DFT (r2SCAN) gives olivine Mg2GeO4 a cell volume per atom of 10.9 A^3/atom. In the lab, Mg2GeO4 (Fd-3m) shows a volume of 10.01 Å³/atom (diffraction).
r2SCAN+rVV10 gives Sn2Te3 (space group P-1) a cell volume per atom of 33.8 A^3/atom.
MACE-MPA-0 (machine-learned potential) gives PbSnSSe (space group P2/m) (-0.8% equibiaxial strain in (010)) a cell volume per atom of 27.5 A^3/atom.
r2SCAN+rVV10 predicts that GaSF (space group P3m1) has a cell volume per atom of 19.1 A^3/atom.